DFT results

Formula  Symmetry  System  Theory  Remark  Result  measured
BiAlGeO$_5$  C2/c, monoclinic  -  DFT-r2SCAN  -  electron density of states mass 1.7 m_e; effective density of conduction states at 300 K 5.7e+19 per cm³; distance to the next conduction band 1.54 eV; hole mass 1.2 m_e; hole density of states mass 1.6 m_e; effective density of valence states at 300 K 5e+19 per cm³  -
Hg2Ga3AlIn2  Immm  -  SevenNet-l3i5 (machine-learned potential)  -  shear modulus (Hill average) 2.42 GPa; Young's modulus (Hill average) 7.10 GPa; Poisson's ratio (Hill average) 0.468; longitudinal speed of sound in a polycrystal 2.281 km/s; transverse speed of sound in a polycrystal 0.558 km/s; elastic Debye temperature 66.54 K  -
Ca$_2$BiMnO$_6$  Cmc2$_1$, orthorhombic  at 300 K  r2SCAN+U  -  median free path (heat carriers) 22 nm; median speed (heat carriers) 2.5 km/s; median lifetime (heat carriers) 8.2 ps  -
RbKSi$_2$O$_5$  P2$_1$/c, monoclinic  -  DFT-r2SCAN  -  field gradient Vzz (Rb) -3.17 ×10²¹ V/m²; field gradient's asymmetry (Rb) 0.90; quadrupole coupling size (Rb) 10.2 MHz; highest NQR line (Rb) 5.75 MHz; field gradient Vzz (K) 2.57 ×10²¹ V/m²; field gradient's asymmetry (K) 0.16  -
BiSnSe  R3m, rhombohedral  -  r2SCAN+rVV10  -  sunlight absorbed by an opaque piece 49 %; daylight through a 10 nm film 18 %; width of hyperbolic range 0.00 eV; mean interband ε2 from 800 to 2500 nm 13  -
Ba$_2$InAsS$_5$  Cmc2$_1$, orthorhombic  -  HSE06 + SOC  -  undoped Seebeck coefficient (900 K) -162 μV/K  -
Ba$_2$CaUO$_6$  C2/m, monoclinic  V$_\text{U}$ center, in the growth that favours it most  r2SCAN with HSE06 band edges  further charges may be stable  formation energy with Fermi level at valence band top (charge +4) 1.29 eV; formation energy with Fermi level at valence band top (charge +3) 1.47 eV; formation energy with Fermi level at valence band top (charge +2) 2.48 eV; formation energy with Fermi level at valence band top (charge +1) 4.67 eV; formation energy with Fermi level at valence band top (charge 0) 6.50 eV; formation energy with Fermi level at valence band top (charge -1) 8.57 eV  -
β-Ga$_2$O$_3$/β-(Al$_x$Ga$_{1-x}$)$_2$O$_3$ (x = 0.375) interface on a ($\bar{2}$01) β-AlGaO$_3$ substrate  -  -  a dielectric-dependent hybrid + SOC  -  electron barrier from the first layer into the second 0.604 eV; computed first layer's gap 5.244 eV; computed second layer's gap 5.993 eV  -
RhPO$_4$  Cmcm, orthorhombic  -  DFT-r2SCAN  -  formation energy -1.71 eV per atom  -
Ba$_3$SnO(111)/CaF$_2$(111)  -  -  r2SCAN+rVV10  this method failed a lab check: work of separation  work of separation 0.79 J/m²  -
NaCNS  Pnma, orthorhombic  Cl$_\text{S}$ center, 1 in 8  PBEsol+SOC  -  net spin moment of the cell 1.004 μB; largest spin moment on one atom 0.325 μB; largest orbital moment on one atom, in size 0.006 μB  -
Mg$_2$AsI$_6$Br  P$\bar{1}$, triclinic  -  an independent-particle absorption spectrum (r2SCAN, shifted to HSE06's gap)  -  computed height of the onset of absorption above the band gap 0.07 eV; birefringence at 589 nm 0.160; refractive index at 589 nm 2.02  -
BaV$_4$O$_{10}$  C2/m, monoclinic  -  DFT-r2SCAN  -  bulk modulus 107 GPa  -
LiLa$_4$CoO$_8$  Cmmm, orthorhombic  -  r2SCAN+U  -  elastic constant (C44) 81.1 GPa; elastic constant (C55) 96.7 GPa; elastic constant (C66) 79.8 GPa  -
Cu$_2$MgSiSe$_3$S  Cm, monoclinic  -  DFT-r2SCAN  -  elastic constant (C11) 116 GPa; elastic constant (C12) 41.7 GPa; elastic constant (C13) 58.3 GPa; elastic constant (C22) 116 GPa; elastic constant (C23) 56.0 GPa; elastic constant (C33) 87.2 GPa  -
In$_2$SnTe(110) surface  I$\bar{4}$2d, tetragonal  In termination above SnTe, from the bulk band edges  DFT-HSE06  -  surface ionization energy 4.73 eV  -
Ni$_4$RuAl$_5$  P4/mmm, tetragonal  -  DFT-r2SCAN  -  interband ε2 (0.5 eV) 64; interband ε2 (0.75 eV) 42; interband ε2 (1 eV) 26; interband ε2 (1.25 eV) 16; interband ε2 (1.5 eV) 10; interband ε2 (2 eV) 10  -
K$_2$MnSe$_2$  Ibam, orthorhombic  -  PET-OMat-S (machine-learned potential)  not the ground state  volume 31.2 Å³ per atom  volume 30.44 Å³/atom (diffraction)
monoclinic Cu5PtCl12  C2/m  -  r2SCAN+U+rVV10  -  energy above hull 23 meV/atom; density 4.14 g/cm³; formation energy with spin-orbit coupling -0.699 eV/atom  -
Gd$_3$Ga$_5$O$_{12}$ garnet  -  -  B3LYP  in its own antiferromagnetic order  magnetic moment 0.00 μB per atom  -
KErP$_2$S$_7$  P2$_1$/c, monoclinic  -  DFT-r2SCAN  -  electron density of states mass 5.6 m_e; effective density of conduction states at 300 K 3.3e+20 per cm³; distance to the next conduction band 0.00 eV; hole mass 4.1 m_e; hole density of states mass 5.5 m_e; effective density of valence states at 300 K 3.2e+20 per cm³  -
Al$_2$SiTe  I$\bar{4}$2d, tetragonal  -  DFT-r2SCAN  -  volume 26.4 Å³ per atom  -
MoP$_4$O$_{12}$  C2/c, monoclinic  -  r2SCAN+U  -  elastic constant (C11) 52.7 GPa; elastic constant (C12) 27.5 GPa; elastic constant (C13) 17.7 GPa; elastic constant (C22) 81.0 GPa; elastic constant (C23) 55.6 GPa; elastic constant (C33) 101 GPa  -
Sr$_2$Ca$_2$SbAsO  I4mm, tetragonal  -  r2SCAN+rVV10 and r2SCAN  -  mean longitudinal polar phonon 29 meV  -